Calculated properties

CsCl-type FeTi was studied in r2SCAN, where its average volume per atom equals 12.7 Å³/atom. Measurements on it find a volume of 13.18 Å³/atom (diffraction).
AgAu (R-3m) was studied in vdW-DF-C09, where its average volume per atom equals 16.9 Å³/atom.